First-principles data

Within r²SCAN+rVV10, rock-salt SnSe (space group Fm-3m) is found to have a volumetric mass density of 6.13 g cm⁻³, an energy above the lowest-energy combination of other phases of 40 meV per atom, a crystal binding energy relative to isolated atoms of 3.52 eV/atom and a DOS(EF) of 0.01 per eV per atom. When SnSe (Pnma) is measured, the cohesive energy is 619 kJ/mol (heats of formation). When SnSe (orthorhombic, Pnma) is measured, the density is 6.179 g/cm³ (300 K).
Within SevenNet-l3i5 (machine-learned potential), CaZrNbVO8 (space group I-4m2) is found to have a G_VRH of 36.79 GPa, an E_VRH of 100.7 GPa, an elastic modulus C11 of 205.2 GPa, an elastic modulus C12 of 76.75 GPa, an elastic modulus C13 of 83.15 GPa and an elastic modulus C33 of 258.1 GPa.
Within PBEsol, monoclinic Ag2SiSe3 (space group Cc) is found to have a hole eff. mass (directional harmonic avg.) of 0.211 m₀.
Within r²SCAN, hexagonal Ti6VTe2 (space group P-62m) is found to have a ρλ product along the least favorable axis of 58.3 ×10⁻¹⁶ Ω m² and a current spin polarisation P of 76 %.
Within r²SCAN, monoclinic Mg6AgGa2 (space group C2/m) is found to have a reflectance (λ = 450 nm) of 84 %, a reflectance (λ = 550 nm) of 82 %, a reflectance (λ = 633 nm) of 80 % and a reflectance (λ = 650 nm) of 80 %.
Within r²SCAN+D4, AlBNP (space group Pmm2) (-2% biaxial strain in the (010) plane) is found to have a DOS within ~0.2 eV of EF of 0.144 states/eV per atom and a mean in-plane stress (negative in compression) of -4.873 GPa.
Within r²SCAN and HSE06, Y3FeAlS7 (space group P63) is found to have a highest thickness-shear piezoelectric coupling K² of 2.8 %, a highest transverse thin-film piezoelectric coefficient e31,f of 0.43 C/m² and a maximum thin-film energy harvesting figure of merit of 1.4 GPa.
the TiSi2(001) [Fddd]/hexagonal CdS(0001)A interface was studied in r²SCAN+rVV10 (remark: this method failed a lab check: work of separation), where its work of separation equals 1.34 J/m^2.
rhombohedral DyCrO3 (space group R3c) was studied in r²SCAN+U, where its maximum altermagnetic spin splitting equals 0.14 eV and its energy of the lowest non-altermagnetic order relative to the lowest altermagnetic order equals 9.0 meV per magnetic atom.
BiMgFeO5 (space group P21/c) was studied in r²SCAN+U shifted to the HSE06 gap, where its calculated absorption onset energy minus bandgap equals 0.53 eV, its direct absorption onset at α = 10 μm⁻¹ equals 3.28 eV, its α at 589 nm (direct transitions only) equals 0.00 per μm and its η_max of an ideal 0.5 μm thick solar cell (direct transitions only) equals 10.7 %.
orthorhombic SrRuO3 (space group Pnma) was studied in r²SCAN, where its max. atomic moment equals 1.13 Bohr magnetons, its magnetization equals 0.38 T, its magnitude of the spin polarization at the Fermi level equals 100 % and its energy change from FM to the most stable non-FM ordering equals 82 meV per magnetic atom. Experiment gives it an ordered moment of 1.4 μB (for Ru, at a low temperature, by neutron diffraction, on a powder) and a saturation magnetisation of 0.25 T (orthorhombic, 0 K).
La2RhPt (space group P21/m) was studied in r²SCAN, where its ratio of absorption cross-section to particle volume for a small sphere suspended in water at wavelengths of 400 to 700 nm equals 14 μm²/μm³ and its ratio of absorption cross-section to particle volume for a small sphere suspended in water at wavelengths of 700 to 1350 nm equals 5.5 μm²/μm³.